Computed values

At the HSE level, triclinic MnHgBr₅ in #2 shows a largest sphere-integrated Mn moment magnitude of 4.01 μ_B. At the r²SCAN level, orthorhombic ReNd₃O₇ in #63 (remark: 4f levels left out) shows a convex hull distance ΔE_hull of 40 meV per atom, a D_calc of 7.86 g cm⁻³ and a non-4f contribution to the total magnetic moment of 0.00 μB per formula unit. According to r2SCAN+U, rhombohedral GaFe₃Li₄O₈ in #166 has a ΔE to next VB (same spin) of 0.00 eV. According to r²SCAN, Ti2Ni5Ir in Pbam has an electric field gradient Vzz at Ti of 0.79 ×10²¹ V/m², an EFG asymmetry parameter η at the Ti site of 0.20, a magnitude of the Ti quadrupole coupling constant of 4.75 MHz and a maximum titanium nuclear quadrupole resonance (NQR) frequency of 1.01 MHz. At the r²SCAN level, ScZr5N6 in C2/m shows an elastic stiffness constant C44 of 186 GPa, an elastic stiffness constant C55 of 184 GPa, an elastic stiffness constant C66 of 161 GPa, an elastic stiffness constant C15 of -32.9 GPa, an elastic stiffness constant C25 of 36.1 GPa and an elastic stiffness constant C35 of -2.6 GPa. At the r²SCAN level, ZnScGaS4 in I-4 shows a net spin moment of 0.00 μB/atom. At the HSE level, monoclinic AsIO₅ in #15 shows a theoretical bandgap of 3.05 eV. According to GGA-PBEsol, ZnAl2O4 spinel in Fd-3m has a lowest optical-branch frequency at the BZ center (negative for an imaginary mode) of 187.5 cm^-1. According to HSE, C substituting for O in orthorhombic strontium orthogermanate in #70 (remark: further charges may be stable) has an ε(4+/3+) − Ev of 1.37 eV, an Ec − ε(4+/3+) of 3.87 eV, an ε(3+/2+) − Ev of 1.98 eV, an Ec − ε(3+/2+) of 3.25 eV, an ε(2+/+) − Ev of 2.58 eV and an Ec − ε(2+/+) of 2.65 eV. According to BLYP, tetragonal Zn₂AuPt₃ in #123 has a D(E) averaged from about 0.4 eV below to about 0.4 eV above EF of 0.316 states/eV per atom. According to r²SCAN, cubic CsPbBr3 in Pm-3m (+1% uniaxial strain along [110], other dimensions held) (remark: doubtful: differences from other cells or methods may come from unequal k-meshes, smearings or other settings) has an average electron effective mass of 0.23 m0. At the r2SCAN+rVV10 level, SrSnOTe in Pbcm shows a c-axis electron effective mass of 0.27 m0, a me* along b of 0.81 m0 and an a-axis electron effective mass of 1.0 m0. According to mBJ, trigonal Ti₃Sr₂BaO₉ in #164 (+0.8% (0001) biaxial strain) has a theoretical bandgap of 2.71 eV. According to GW (G₀W₀@r2SCAN), tetragonal magnesium tin nitride in #122 has a theoretical minimum direct energy gap of 2.40 eV, a VBM quasiparticle weight Z of 0.75, a renormalisation factor Z at the conduction-band minimum of 0.80, a theoretical band gap including spin-orbit coupling of 2.40 eV and a theoretical spin-orbit-corrected direct band-gap energy of 2.40 eV. Experimentally, MgSnN2 (alloy, Fm-3m) has a band gap of 2.3 eV. At the mBEEF level, tetragonal Ag₃Zr₂ in #129 (+2% (100) biaxial strain) shows a D(E) averaged from about 0.2 eV below to about 0.2 eV above EF of 0.559 states/eV per atom. At the r²SCAN level, monoclinic TaCaSr₂O₆ in #12 shows a plasma frequency of 0.86 eV, an RMS Fermi velocity of 0.85 ×10⁵ m/s, a λ × ρ0 of 61.8 ×10⁻¹⁶ Ω m², an ωp,min of 0.74 eV, a plasma frequency along the direction where it is highest of 0.98 eV and a ρ0λ along the best axis of 48.7 ×10⁻¹⁶ Ω m².